Within r2SCAN shifted to the HSE06 gap, Pr4NS3Cl3 in P63mc is found to have an ordinary refractive index at 589 nm of 2.38 and a refractive index for 589 nm light polarised parallel to the c-axis of 2.44. MgHfRuPt in F-43m was studied in r2SCAN, where its minimum Hf–Ru interatomic distance equals 2.76 Å, its minimum Mg–Pt interatomic distance equals 2.76 Å and its minimum Mg–Ru interatomic distance equals 2.76 Å. Within r2SCAN with spin–orbit coupling, n-type carriers in YNbPd2Sn2 in Pmn2_1, #31 (remark: The undoped crystal's own electrons and holes change the coefficient by 10 μV/K or more up to 10¹⁹ per cm³ at 600 K and up to 10²⁰ at 900 K, and the second set's often at heavier doping and lower temperature too. Those values hang on the gap, and on giving electrons and holes the same relaxation time. HSE06 gives these bands a gap of 0.54 eV) is found to have a maximum PF/τ at 300 K of 9.1 ×10¹⁰ W/(m K² s), a maximum PF/τ at 600 K of 25 ×10¹⁰ W/(m K² s) and a maximum PF/τ at 900 K of 39 ×10¹⁰ W/(m K² s). Within r2SCAN, CaLa2Ag9 in R-3m is found to have a reflectance (λ = 450 nm) of 60 %, a reflectance (λ = 550 nm) of 70 %, a reflectance (λ = 633 nm) of 72 % and a reflectance (λ = 650 nm) of 73 %. Within r2SCAN, Ir3Si in I4/mcm, #140 (at 300 kelvin) is found to have a median phonon MFP for thermal transport of 9.1 nm, a median speed of heat-carrying phonons of 1.9 km s⁻¹ and a median heat-carrier lifetime of 5.4 ps. Within r2SCAN+D3(BJ)-ATM, RbMg4SbBi2 in P4/mmm, #123 is found to have a CBM effective mass of 0.37 m_0. Within r2SCAN+rVV10, C12H14Cl2 in P2_1/c, #14 is found to have an electron mass parallel to the b-axis of 0.92 m_0, an effective electron mass at 4° to the ab-plane normal of 1.4 m_0 and an effective mass m_n* for electrons 4° away from the a axis of 3.0 m_0. A F-on-Se substitution (F_Se) in ordered Mg0.5Hg0.5Se in P3m1, #156 (Wyckoff position 1b at (1/3, 2/3, 0.11)) was studied in HSE06, where its (0/+1) defect level above the top of the valence band equals 1.15 eV and its (0/+1) defect level below the bottom of the conduction band equals 0.00 eV. Within r2SCAN, Ag2GaAlS4 in I-4, #82 is found to have a specific heat at constant volume at 298 K of 0.404 J/g·K. Y2Pd5Pt in Pbam, #55 was studied in r2SCAN, where its plasma frequency equals 4.41 eV, its rms band velocity at the Fermi level equals 4.99 ×10⁵ m/s, its bulk resistivity × electron mean free path equals 15.2 ×10⁻¹⁶ Ω m², its minimum plasma frequency equals 4.17 eV, its maximum plasma frequency equals 4.57 eV and its ρ_0λ along the best axis equals 14.0 ×10⁻¹⁶ Ω m². Within r2SCAN, Cu5Ga2Al in I4/mmm, #139 is found to have an Al 3p orbital occupancy per atom of 2.8 and a centre of gravity of the occupied Al 3p states with respect to the Fermi energy of -4.08 eV. cubic Laves phase HoIr2 was studied in BEEF-vdW, with its ensemble's spread, where its E_f equals -0.8 eV per atom. N-type carriers in Nb2Se9 in P-1, #2 was studied in r2SCAN with spin–orbit coupling (remark: The undoped crystal's own electrons and holes change the coefficient by 10 μV/K or more up to 10¹⁹ per cm³ at 900 K, and the second set's often at heavier doping and lower temperature too. Those values hang on the gap, and on giving electrons and holes the same relaxation time. r2SCAN usually makes a gap too narrow. HSE06 gives these bands a gap of 1.48 eV), where its absolute Seebeck coefficient S(T = 900 K) at doping level N = 1e+18 cm⁻³ equals -444 μV/K, its absolute Seebeck coefficient S(T = 900 K) at doping level N = 1e+19 cm⁻³ equals -507 μV/K, its absolute Seebeck coefficient S(T = 900 K) at doping level N = 1e+20 cm⁻³ equals -335 μV/K and its absolute Seebeck coefficient S(T = 900 K) at doping level N = 1e+21 cm⁻³ equals -136 μV/K. Within PBEsol, kesterite CZTS (biaxially strained by +1.2% in the (001) plane) (remark: without LO-TO splitting) is found to have a maximum zone-center phonon frequency (no LO-TO splitting) of 334 1/cm. In experiments on unstrained Cu2ZnSnS4 (I-4), the highest zone-centre phonon is 352 cm⁻¹ (single crystal, polarised Raman scattering). Within r2SCAN, hexagonal niobium diboride (biaxially strained by +3.6% in the (10-10) plane, cell otherwise fixed) is found to have a mean nearest-neighbour distance of 2.021 Å, a shortest bond length from B to its first coordination sphere of 1.790 Å and a maximum first-shell bond length around boron of 1.841 Å. ZrPdPt2 in P4/mmm was studied in r2SCAN, where its mean Bader charge on zirconium atoms equals 1.92 e, its mean Bader charge on palladium atoms equals -0.35 e and its mean Bader charge on platinum atoms equals -0.79 e. Within r2SCAN+U, NiRhF6 in R-3, #148 is found to have a B/G of 1.33, a longitudinal sound velocity of 4.34 km s⁻¹, a transverse elastic wave velocity v_t of 2.66 km s⁻¹, a Debye-averaged speed of sound of 2.93 km s⁻¹, a Debye temperature T_D of 383 K and a theoretical minimum κ_L of 1.0 W m-1 K-1. Cu6Zn3As4S12 in R3 was studied in r2SCAN, where its phonon-induced slope of E_g(T) at 300 K without thermal expansion equals -0.34 meV/K, its constant-volume zero-point band-gap renormalisation equals -76 meV and its constant-volume vibrational band-gap renormalisation at 300 K equals -139 meV. Within r2SCAN+rVV10, Ia-3 Sc2O3 (100) grown on Pmc2_1 AlGaN2 (010) [wurtzite (10-10)] is found to have a work of interfacial separation of 1.11 J/m², a shortest distance across the interface of 1.80 Å and an interface dipole of -0.10 eV. Within r2SCAN, a neutral Ta vacancy (V_Ta) in BaTa4O6 in P4/mmm, #123 (2h site at (0.5, 0.5, 0.26), Ta-rich conditions) is found to have an unrelaxed defect formation energy of 4.25 eV and a total magnetic moment change ΔM of 0.0 Bohr magnetons. Within MS-B86bl, TiGe in Cmcm is found to have a N(E) within ~0.2 eV of E_F of 0.448 states/eV per atom. Within r2SCAN, LaNiSi in P6_3/mmc, #194 is found to have a plasma frequency of 4.33 eV, an rms band velocity at the Fermi level of 3.98 ×10⁵ m/s, a bulk resistivity × electron mean free path of 12.5 ×10⁻¹⁶ Ω m², a minimum plasma frequency of 2.47 eV, a maximum plasma frequency of 5.00 eV and a ρ_0λ along the best axis of 9.91 ×10⁻¹⁶ Ω m². KSc(CO3)2 in R-3, #148 was studied in HSE06, where its computed band gap E_g equals 5.8 eV. glassy B0.53Mg0.27Zr0.2Ox was studied in r2SCAN with HSE06's shift (remark: a learned potential made the glass), where its computed E_g (Tauc) equals 5.730 eV and its RI at 633 nm equals 1.727.